DFT results

At the r²SCAN+rVV10 level, C9H11BrN2O3 in P-1, triclinic shows an E_above_hull of 230 meV atom⁻¹, an atomization energy per atom of 4.72 eV/atom and a ρ_calc of 1.83 g/cc. At the r2SCAN level, a (0001) slab of ilmenite-type AgBiO3 (outermost layer Ag, subsurface 3 O) shows an outward displacement of the outermost Ag atoms relative to the slab centre of -0.51 Å. According to r2SCAN, K4CdBi2 in R-3m has a volume of 47.1 Å^3/atom. According to PET-OMAD-S (machine-learned potential), Mg3Hg4STe6 in R3m, rhombohedral has a volume of 32.5 Å^3/atom. At the r²SCAN+rVV10 level, In4GaBi2 in Cmmm, orthorhombic shows an occupation n_6s per Bi atom of 1.8, a band center ε_6s − E_F of occupied Bi states of -10.58 eV, an occupation n_6p per Bi atom of 3.0 and a band center ε_6p − E_F of occupied Bi states of -2.66 eV. At the r2SCAN level, HfNi2Pt in Cmcm, orthorhombic shows a calculated band gap E_g of 0.00 eV. According to PBEsol+DMFT at 600 K, Sr3Co2O6 in Cmce, orthorhombic (double counting: following, kelvin: 600) has a magnetic-ion contribution to the states at the poorer edge of that gap of 55 %. At the N12-SX level, BaPd2S4 in P2_1/m, monoclinic shows a calculated band gap E_g of 2.02 eV. At the r2SCAN level, Dy2AlGe2 in P4/mbm shows a volume of 20.8 Å^3/atom. In the lab, it shows a volume of 21.14 Å³/atom (295 K, diffraction). At the r²SCAN+rVV10 level, RbSm2Ag3Se5 in Cmcm, orthorhombic shows a vib. free energy (50 K) of 19 meV atom⁻¹, a vib. free energy (100 K) of 12 meV atom⁻¹, a vib. free energy (200 K) of -17 meV atom⁻¹, a vib. free energy (298 K) of -57 meV atom⁻¹, a vib. free energy (600 K) of -224 meV atom⁻¹ and a vib. free energy (1000 K) of -507 meV atom⁻¹. According to r2SCAN, YScO3 in P63cm has a C11 of 250 GPa, a C12 of 124 GPa, a C13 of 107 GPa, a C33 of 280 GPa and a C44 of 87.4 GPa. At the r2SCAN level, PuSn2 in I41/amd shows a d_NN(Pu–Sn) of 3.18 Å and a closest Sn–Sn contact distance of 3.22 Å.